formula	symmetry	system	method	cell volume per atom [Å3/atom]	experimental value
FrDy2AlO5	P2_12_12_1, no. 19	-	r2SCAN	14.8	-
Hf4GaGeSi2	P-6m2, no. 187	-	LDA	18.8	-
ordered Ga1.5Al0.5O3	P-1, no. 2	-	HSE06	10.2	-
RbPb2BiO4	C2	-	r2SCAN	21.0	-
CoRu7	P-6m2, no. 187	-	r2SCAN	13.2	-
Mn3Cr3Sb2O16	Cm, no. 8	-	r2SCAN+U	11.1	-
Y2Si2O7	Pcca, no. 54	-	PBEsol	12.2	Y2Si2O7 (C2/m): volume = 12.91 Å³/atom (100 K, diffraction)
NbPd6Au5	Cmmm	-	r2SCAN	16.1	-
MgP8N14	Cmcm, no. 63	-	HSE06	10.7	-
TiPd5Cu4	P4/mmm	-	r2SCAN	13.7	-
Sn3MoF9	Cc	-	r2SCAN+U	19.9	-
NiAg	Pmma, no. 51	-	EAM (force field)	14.5	-
V3B4	Immm	+1% uniaxial strain along [100]	HISS	8.2	unstrained V3B4 (Immm): volume = 8.52 Å³/atom (diffraction)
As2O5	Pnma, no. 62	-	r2SCAN	12.0	As2O5 (P212121): volume = 12.07 Å³/atom (diffraction)
HfRh2Cu	P4/mmm, no. 123	-	HSE06	14.6	-
Hf2VPb	P4/mmm, no. 123	-	revTPSS	19.7	-
MnRhPt2	P4/mmm, no. 123	-	r2SCAN	14.5	-
Th(SO4)(TeO3)	P2_1/c, no. 14	-	r2SCAN	14.6	volume = 14.48 Å³/atom (293 K, diffraction)
Y0.25Ga1.75O3	C2/m, no. 12	random mixed crystal	r2SCAN	11.1	-
Ba2AgAu4Sb3	P-4m2, no. 115	-	PBEsol+D3(BJ)	24.1	-
α-CaB4O7	-	-	rVV10	10.0	-
Rh2ZnAl	Fm-3m, no. 225	ε_[001] = +2%, uniaxial	HISS	13.1	-
La4BiAs2Se	P2/m, no. 10	-	r2SCAN+rVV10	30.8	-
hcp Tm	-	non-spin-polarized	r2SCAN+D4	30.1	Tm (P63/mmc): volume = 30.27 Å³/atom (diffraction)
BaCu4VO(PO4)4	P42_12, no. 90	-	r2SCAN+U	12.2	volume = 12.12 Å³/atom (diffraction)
BaZnSi	P6_3/mmc, no. 194	(10-10) in-plane biaxial strain of +1.2%	MACE-MPA-0 (machine-learned potential)	27.9	unstrained BaZnSi (P63/mmc): volume = 26.90 Å³/atom (diffraction)
Li2LaTa2O7	I4/mmm, no. 139	-	r2SCAN	12.0	volume = 12.25 Å³/atom (diffraction)
Li4CrSbPo2O12	P1, no. 1	-	r2SCAN	11.2	-
CaIn5O8	F-43m, no. 216	at a pressure of 10 GPa	r2SCAN	13.5	-
NiTiTe4	P2/m, no. 10	-	r2SCAN+rVV10	25.6	-
L10 FePt	-	-	revPBE+D3	13.4	volume = 13.70 Å³/atom (diffraction)
Ti3Co7	C2/m	at 5 GPa	MEAM (force field)	11.6	-